PtInGa2 (Cmcm) by r²SCAN -> bulk modulus K 110 GPa
CaMgGe2O6 (C2/c), (010) surface, ending in MgO2 over CaO2 by r²SCAN -> surface energy σ 0.9 J/m2
orthorhombic Zn11Zr3 (No. 71) by r²SCAN -> elastic stiffness C44 85.9 GPa, elastic stiffness C55 73.2 GPa, elastic stiffness C66 90.6 GPa
Os(0001) on bixbyite-structured In2O3(110) by r²SCAN+rVV10 with HSE06 band edges -> n-SBH 0.01 eV
rhombohedral CoIr3Yb2 (No. 166) by r²SCAN -> net spin moment 0.4 μ_B/atom
monoclinic ordered CuTe0.5S1.5 (No. 9) by r²SCAN -> elastic stiffness C46 -9.3 GPa
FeSi-type SbZr by r²SCAN -> Zr–Sb nearest-neighbor distance 2.96 Å
gamma-InSe (No. 160) by rev-vdW-DF2 -> calculated E_gap (HOMO-LUMO) 0.145 eV
hexagonal B2Mn (No. 191) by SevenNet-0 (machine-learned potential) (remark: not the ground state) -> formation energy per atom -0.3 eV per atom [measured: formation enthalpy -63.3 kJ/mol (298 K, solution calorimetry)]
CaAl (Pbcm) by r²SCAN -> ρ × λ (worst axis) 36.2 ×10⁻¹⁶ Ω m²
inverse spinel Al2NiO4 (No. 74), start: r²SCAN by G₀W₀@r²SCAN -> r2SCAN+G0W0 band gap 5.35 eV, G0W0/r2SCAN lowest spin-allowed direct bandgap 5.35 eV, CBM spin splitting (G0W0, r²SCAN starting point) 0.00 eV, spin splitting ΔE_VBM (G₀W₀/r²SCAN) 0.00 eV [measured: Al2NiO4 (spinel, Fd-3m): optical gap 3.34 eV (ceramic, 298 K, UV-Vis absorption)]
tetragonal Ga4HfV2 (No. 139) by r²SCAN -> net spin moment 0.0 μ_B/atom
triclinic O11Sr3Te4 (No. 2) by r²SCAN shifted to the HSE06 gap -> static refractive index n(0) 1.95, ε_∞ 3.79, refractive index n (λ = 589 nm) 2.00, long-wavelength birefringence 0.113, birefringence value (Δn) at λ = 589 nm 0.133, Abbe value 26
LaY3Al4O12 (R32) by r²SCAN -> avg. Bader vol. (La) 16.1 Å³, avg. Bader vol. (Y) 12.1 Å³, avg. Bader vol. (Al) 3.1 Å³, avg. Bader vol. (O) 11.8 Å³
rhombohedral BNb2 (No. 166) by r²SCAN+rVV10+SOC -> formation energy per atom -0.3 eV per atom
CuAmOTe (P4/nmm) by r²SCAN -> size of the spin moment per americium atom with spin-orbit interaction included 5.35 μ_B, net spin magnetisation including spin-orbit coupling 5.93 μB per formula unit
cubic Hf2ReZn (No. 225), (110) surface by GGA-PBEsol -> surface energy σ 2.1 J/m2
tetragonal CuV7 (No. 139) by GGA-PBEsol -> density of states within about 0.2 eV of the Fermi energy 1.194 states/eV per atom
orthorhombic CrFe14Si (No. 65) by r²SCAN -> calculated band gap 0.0 eV
hexagonal AuBiC2Ti4 (No. 187) by r²SCAN -> partial DOS of Ti 3d states at E_F per eV and Ti atom 0.91, partial DOS of Au 5d states at E_F per eV and Au atom 0.10, partial DOS of C 2p states at E_F per eV and C atom 0.076, partial DOS of Bi 6s states at E_F per eV and Bi atom 0.018, partial DOS of Bi 6p states at E_F per eV and Bi atom 0.18
Ag(111) on a GdTaO4(010) substrate by r²SCAN+rVV10 (remark: this method failed a lab check: work of separation) -> work of separation 0.578 J/m2
tetragonal Al2Cu4MnSc (No. 123) by r²SCAN -> saturation magnetisation μ_0M_s 0.39 T, spin polarization at the Fermi level -5 %
orthorhombic GaO (No. 44) by r²SCAN -> Fröhlich polaron constant α of conduction electrons 0.872, polaronic binding energy of a conduction electron 58 meV, polaron mass for electrons 0.31 m₀, hole Fröhlich coupling constant 1.48, polaron binding energy for holes 101 meV, effective mass of the hole polaron 0.88 m₀
monoclinic Cr3S5Tl (No. 12), at T = 600 K by r²SCAN -> median group speed of heat-carrying modes in the direction of best heat conduction 2.0 km/s, median lifetime of heat-carrying phonons along the direction of highest thermal conductivity 1.8 ps
cubic BrNaO6Ra2 (No. 225) by r²SCAN (remark: without LO-TO splitting) -> ω_max(Γ) 625 cm^-1
monoclinic LaS6Tm3 (No. 11) by r²SCAN -> bulk modulus divided by modulus of rigidity 2.05, longitudinal wave velocity 4.68 km/s, speed of sound (transverse waves) 2.54 km/s, average sound speed v_avg 2.84 km/s, Debye temperature (Θ_D) 296 K, minimal lattice thermal conductivity (k_min) 0.67 W/(m·K)
triclinic Fe4Mo6O24Zn3 (No. 2) by HSE06 -> maximum absolute site-projected moment within Fe spheres 3.44 μ_B, maximum absolute site-projected moment within Mo spheres 0.38 μ_B
tetragonal CdMg2Se4Zn (No. 121), Li atom occupying a Cd lattice site by r²SCAN+rVV10 with HSE06 band edges (remark: further charges may be stable) -> free-to-bound emission linewidth at 300 K (electron capture in charge state 0) 0.45 eV
tetragonal BGa4P5 (No. 119) by r²SCAN -> lattice parameter a 3.705 Å, unit-cell edge length c 26.78 Å, crystal density 4.017 g/cm^3, average nearest-neighbor distance 2.267 Å
rhombohedral GaLaPdSi (No. 160) by GGA-PBEsol -> formation energy per atom -0.8 eV per atom
tetragonal Pd4Ti4Zn (No. 139) by r²SCAN -> optical dielectric constant (real part, 633 nm) 7.3, Im(ε) at 633 nm 22
cubic AgS2 (No. 205), neutral Ag vacancy, supercell of 24 atoms by HSE06 -> density of states within about 0.4 eV of the Fermi energy 0.343 states/eV per atom